First-principles data

compound	space group	case	measured	method	result
K2HfBr6	P21/c	-	-	r2SCAN+rVV10	computed lowest direct bandgap 3.75 eV; computed band gap with SOC 3.56 eV
BaAcPSe	R3m	-	-	r2SCAN+rVV10	computed lowest direct bandgap 1.25 eV; computed band gap with SOC 1.17 eV
K2Ce(PO4)2	I41/amd	with r2SCAN cell and atomic positions	K2Ce(PO4)2 (P21/c): band gap 2.46 eV (optical absorption)	LC-ωPBE	computed lowest direct bandgap 8.42 eV
cubic CdIn2S4	-	-	smallest direct gap 2.62 eV (300 K, absorption), band gap 2.35 eV (single crystal, room-temperature optical absorption)	GW (G0W0@r2SCAN)	computed lowest direct bandgap 2.48 eV; quasiparticle weight at the valence band maximum 0.76; QP renormalization factor Z_CBM 0.81; computed band gap with SOC 2.34 eV; computed minimum direct band gap with spin-orbit coupling 2.47 eV
Zn2Mn9O13	P-1	-	-	HSE06	computed lowest direct bandgap 1.21 eV
CdBeS2	I-42d	-	-	HSE06	computed lowest direct bandgap 3.53 eV; computed band gap with SOC 3.52 eV
CsSnAs	C2/m	-	-	HSE06	computed lowest direct bandgap 0.31 eV; computed band gap with SOC 0.30 eV; computed minimum direct band gap with spin-orbit coupling 0.30 eV
RbYCl4	C2/c	-	-	HSE06	computed lowest direct bandgap 5.93 eV; computed band gap with SOC 5.92 eV
Zn4V2O9	P21	-	-	HSE06	computed lowest direct bandgap 4.01 eV
CaIn4I6	P4/mnc	-	-	HSEsol	computed lowest direct bandgap 1.81 eV; mass density 5.21 g/cm³; formation energy ΔEcp relative to the most competing phases 23 meV/atom
BaCu2F8	C2	-	-	GW (G0W0@r2SCAN)	computed lowest direct bandgap 2.95 eV; quasiparticle weight at the valence band maximum 0.59; QP renormalization factor Z_CBM 0.59; computed band gap with SOC 2.90 eV; computed minimum direct band gap with spin-orbit coupling 2.95 eV
Li2PtH4	I4/mmm	-	-	HSE06	computed lowest direct bandgap 3.30 eV; computed band gap with SOC 2.82 eV; computed minimum direct band gap with spin-orbit coupling 3.06 eV
TlNiRuCl6	P312	-	-	HSE06	computed lowest direct bandgap 1.94 eV
rhombohedral SbI3	R-3	after r2SCAN+rVV10 structural relaxation	band gap 2.3 eV	r2SCANh	computed lowest direct bandgap 2.72 eV
BaPbIn2I6	R3	-	-	r2SCAN+rVV10	computed lowest direct bandgap 2.65 eV; computed band gap with SOC 1.78 eV
InAlSb2	Pmc21	-	-	HSE06	computed lowest direct bandgap 1.16 eV; computed band gap with SOC 0.94 eV
TlAgCoCl4	I-4	-	-	r2SCAN+U+rVV10	computed lowest direct bandgap 2.76 eV; computed band gap with SOC 2.59 eV
Ruddlesden-Popper Ba2ZrO4	I4/mmm	-	-	r2SCANh	computed lowest direct bandgap 4.64 eV; mass density 6.05 g/cm³; formation energy ΔEcp relative to the most competing phases -9 meV/atom
BaSnTeO6	P312	-	-	HSE06+D3	computed lowest direct bandgap 4.87 eV; mass density 5.73 g/cm³; formation energy ΔEcp relative to the most competing phases -31 meV/atom